Calculated properties

Crystal; Symmetry; Case; Theory; Remark; Result; measured
titanium dioxide (100) [P42/mnm] with an YCu5(11-21) [P6/mmm] overlayer; -; -; r²SCAN+rVV10; -; "shortest interfacial contact distance 1.96 Å; potential step due to the interface dipole -1.53 eV"; -
CdZr4P6O24; R-3, rhombohedral; at a temperature of 300 K; r2SCAN; -; "median speed of heat-carrying phonons 2.6 km/s; thermal-conductivity-weighted median phonon lifetime 2.6 ps"; -
W-Fe-Ni compound WFe2Ni; I-4m2, tetragonal; -; r2SCAN; -; "free-carrier plasma frequency 4.56 eV; square root of the mean-square Fermi velocity 4.10 ×10⁵ m/s; product of resistivity and mean free path 10.5 ×10⁻¹⁶ Ω m²; minimum plasma energy ħω_p 4.33 eV; ωp,max 4.67 eV; product of bulk resistivity and mean free path (ρ0λ) along the optimal axis 10.0 ×10⁻¹⁶ Ω m²"; -
zirconium iridium phosphide (ZrIr5P); P4/mmm, tetragonal; -; r2SCAN; -; N(EF) 0.42 per eV per atom; -
C8H8BrNO2; P21, monoclinic; -; r²SCAN+rVV10; -; "elastic constant C44 7.6 GPa; elastic constant C55 4.9 GPa; elastic constant C66 5.1 GPa; elastic constant C15 0.5 GPa; elastic constant C25 1.0 GPa; elastic constant C35 -6.2 GPa"; -
MgCdZn2Te4; I-42m; -; r²SCAN+rVV10; -; "B/G 2.58; longitudinal sound velocity vL 3.65 km/s; speed of sound (transverse waves) 1.84 km/s; average sound velocity 2.07 km/s; T_Debye 196 K; theoretical minimum κL 0.41 W/m·K"; -
potassium zinc phosphide (KZnP); P-6m2, hexagonal; -; PBEsol; -; average volume per atom 23.6 Å³ per atom; KZnP (P63/mmc): volume = 24.48 Å³/atom (diffraction)
defect-spinel dialuminum trisulfide; -; interstitial sulfur (S_i); HSE06; further charges may be stable; "(0/2-) thermodynamic transition level above the valence band edge 2.30 eV; (0/2-) thermodynamic transition level below the conduction band edge 0.28 eV"; -
SrGa2Ge2O8; P21/c; -; r2SCAN; -; "electron density-of-states effective mass 0.41 m_0; effective density of states for electrons at T = 300 K 6.6e+18 cm⁻³; ΔE to next CB 1.73 eV; hole effective mass 9.7 m_0; hole DOS effective mass 7.0 m_0; effective DOS Nv (T = 300 K) 4.6e+20 cm⁻³"; -
Nb-Ir-Pb compound NbIrPb; F-43m, cubic; -; PBEsol; -; calculated bandgap energy 0.73 eV; -
calcite-type indium(III) borate; -; -; HSE06; -; "a-axis lattice thermal conductivity at 300 K (BTE, HSE06) 15.93 W/m·K; BTE-calculated LTC along the b axis at 300 K using HSE06 15.93 W/m·K; HSE06 κph(300 K) along the crystallographic c axis from the Peierls–Boltzmann equation 16.15 W/m·K; mean free path above which phonons carry half of the heat at 300 K (Boltzmann transport, HSE06) 51.9 nm; average isotopically pure lattice thermal conductivity at 300 K (BTE, HSE06) 16.17 W/m·K; fractional four-phonon scattering rate Γ4/Γ_tot of heat-carrying phonons at 300 K from the HSE06 Boltzmann transport equation (BTE) 4.5 %"; -
SrFeSe2O8; P-1, triclinic; -; r²SCAN+U; -; "Curie point Tc 1.4 K; magnetic transition temperature from mean-field theory (MFT) 2.8 K; Weiss temperature 2.8 K; magnon band width 0.67 meV; spin wave stiffness parameter Dsw 0.78 meV Å²; exchange stiffness constant Aex 0.01 pJ/m"; -
Ge4Se3S; Pmn21, orthorhombic; hole transport; r²SCAN + spin-orbit coupling; The undoped crystal's own electrons and holes change the coefficient by 10 μV/K or more up to 10¹⁸ per cm³ at 900 K, and the second set's often at heavier doping and lower temperature too. Those values hang on the gap, and on giving electrons and holes the same relaxation time. r2SCAN usually makes a gap too narrow. HSE06 gives these bands a gap of 1.11 eV; "Seebeck coefficient (1e+18 cm⁻³ doping, 600 K) 635 μV K⁻¹; Seebeck coefficient (1e+19 cm⁻³ doping, 600 K) 437 μV K⁻¹; Seebeck coefficient (1e+20 cm⁻³ doping, 600 K) 245 μV K⁻¹; Seebeck coefficient (1e+21 cm⁻³ doping, 600 K) 101 μV K⁻¹"; -
zirconium orthogermanate; I41/amd, tetragonal; at a temperature of 300 K; r2SCAN; -; "median mean free path of heat-carrying phonons 35 nm; median speed of heat-carrying phonons 3.7 km/s; thermal-conductivity-weighted median phonon lifetime 8.9 ps"; -
InB3NP3; Pm, monoclinic; -; revTPSS; -; N(E) within ~0.2 eV of EF 0.189 states/eV per atom; -
strontium cobalt tantalum oxide (Sr2CoTaO6); Fm-3m, cubic; tantalum-on-cobalt antisite defect (Ta_Co); r²SCAN with HSE06 band edges; further charges may be stable; "zero-phonon line for hole capture in charge state +1 3.48 eV; Franck–Condon relaxation energy on hole trapping by the +1 charge state 0.65 eV; average vibrational quantum for hole capture by a center of charge +1 90 meV; Huang–Rhys factor S (lower bound, hole capture, q = +1) 7.2; classical barrier ΔEb for non-radiative hole capture in the +1 charge state 3.11 eV; emission maximum assuming radiative hole capture by a center of charge +1 2.84 eV"; -
NdSF(001) [P4/nmm] with a titanium nitride (100) [Fm-3m] overlayer; -; -; r²SCAN+rVV10; this method failed a lab check: work of separation; W_sep 0.683 J/m2; -
zinc molybdenum oxide (ZnMo2O4); Fd-3m, cubic; -; r²SCAN+U; -; "linear pressure coefficient of Eg 21.2 meV/GPa; calculated hydrostatic deformation potential of the gap (dE_g/dlnV) -3.58 eV; calculated logarithmic volume derivative of the minimum direct bandgap -3.50 eV; normalized volume derivative of the magnetic moment, (V/M)(dM/dV) 0.39; inverse volume compressibility 169 GPa"; -
Pt2La3Si2N3; I4/mmm, tetragonal; -; r2SCAN; -; "Vzz(Si) -3.40 ×10²¹ V/m²; EFG asymmetry (Si) 0.00"; -
costibite (cobalt sulfoantimonide); -; -; r2SCAN; -; "3d-projected local density of states at the Fermi level per eV per cobalt atom 0.083; 5s-projected local density of states at the Fermi level per eV per antimony atom 0.008; 5p-projected local density of states at the Fermi level per eV per antimony atom 0.012; 3p-projected local density of states at the Fermi level per eV per sulfur atom 0.022"; -
ScNaGe2O6; C2/c, monoclinic; -; r2SCAN; -; "root-mean-square displacement of germanium atoms along a at 298 K 0.067 Å; rms displacement of Ge along the b axis at 298 K 0.077 Å; root-mean-square displacement of germanium along the c axis at 298 K 0.070 Å; root-mean-square displacement of oxygen atoms along a at 298 K 0.088 Å; rms displacement of O along the b axis at 298 K 0.104 Å; root-mean-square displacement of oxygen along the c axis at 298 K 0.097 Å"; -
V0.25Rh0.75O2; Pmma; random alloy; r²SCAN+U; -; "average magnitude of the local Rh spin moment (atomic spheres) 0.22 μB; average magnitude of the local V spin moment (atomic spheres) 0.57 μB; average magnitude of the local O spin moment (atomic spheres) 0.06 μB"; -
Mg2TeS; P3m1, trigonal; fluorine substitutional on sulfur (F_S); HSE06; further charges may be stable; "(+/-) thermodynamic transition level above the valence band edge 2.08 eV; (+/-) thermodynamic transition level below the conduction band edge 0.31 eV"; -
magnesium nickel oxide (Mg3NiO4); Pm-3m, cubic; (310)-oriented surface, terminated by a half-occupied layer of Mg2O2, with MgO (out of MgNiO2) and Mg2O2 beneath and, on the other side, terminated by NiO (out of MgNiO2), with a half-occupied layer of Mg2O2 and MgNiO2 beneath; r²SCAN+U; -; "surface energy averaged over both terminations 1.67 J/m2; E − E_VBM of occupied surface states 0.45 eV; offset of the empty surface band minimum below the bulk CBM 0.76 eV; average of the principal surface stresses (mean of both faces, tension positive) 2.2 N/m"; -
BaAs2O6; C2/c, monoclinic; nitrogen substitutional on oxygen (N_O), 8f (0.18, 0.38, 0.04); r²SCAN with HSE06 band edges; -; "ZPL of the conduction-band-to-defect transition (initial charge state 0) 2.75 eV; Franck–Condon shift for electron capture at charge 0 1.29 eV; mean phonon energy Eph for capture of an electron by the 0 charge state 61 meV; Huang–Rhys factor (lower bound) for electron capture in the 0 charge state 21.0; classical ΔEb for nonradiative electron capture at charge 0 0.41 eV; luminescence peak if a centre of charge 0 captures an electron radiatively 1.46 eV"; -
lead magnesium chloride (PbMg2Cl6); P-31m, trigonal; -; r²SCAN+rVV10; -; "B/G 2.51; longitudinal sound velocity vL 4.24 km/s; speed of sound (transverse waves) 2.16 km/s; average sound velocity 2.42 km/s; T_Debye 247 K; theoretical minimum κL 0.56 W/m·K"; -
Li-Mg-Hg-Ga compound Li4Mg2HgGa; P-4m2, tetragonal; -; r2SCAN; -; "5d-projected local density of states at the Fermi level per eV per mercury atom 0.007; 4s-projected local density of states at the Fermi level per eV per gallium atom 0.051; 4p-projected local density of states at the Fermi level per eV per gallium atom 0.86"; -
AmClF2; Cmcm, orthorhombic; -; r2SCAN; -; "ΔE_hull 0.0 meV atom⁻¹; E_coh 4.80 eV per atom; crystallographic density Dx 7.50 g/cm3; formation energy with SOC -3.488 eV per atom"; -
silver aluminum sulfide (AgAl2S4); P-42m, tetragonal; (001)-plane biaxial strain: +0.5%; r2SCAN; -; average volume per atom 22.1 Å³ per atom; -
barium gold tin arsenide (Ba2Au2SnAs); P-6m2, hexagonal; neutral gold vacancy (V_Au) (next to 3 As), 24-atom supercell, referenced to the pure elements; r2SCAN; -; defect formation energy 0.93 eV; -
brannerite-type ZnV2O6; C2/m; F on O's site, site 4i at 0.35 0 0.89; r²SCAN with HSE06 band edges; -; "zero-phonon line for hole capture in charge state 0 2.37 eV; Franck–Condon relaxation energy on hole trapping by the 0 charge state 0.45 eV; average vibrational quantum for hole capture by a center of charge 0 95 meV; Huang–Rhys factor S (lower bound, hole capture, q = 0) 4.7; classical barrier ΔEb for non-radiative hole capture in the 0 charge state 2.07 eV; emission maximum assuming radiative hole capture by a center of charge 0 1.92 eV"; -
chromium iron rhodium nitride (Cr2FeRhN); P4/mmm, tetragonal; neutral chromium vacancy (V_Cr), calculated in a cell of 30 atoms; PBEsol; doubtful; "N(E) within ~0.4 eV of EF 1.114 states/eV per atom; DOS spin polarization near EF -8.15 %; cell spin magnetic moment 3.145 μB; maximum local spin moment 1.371 μB"; -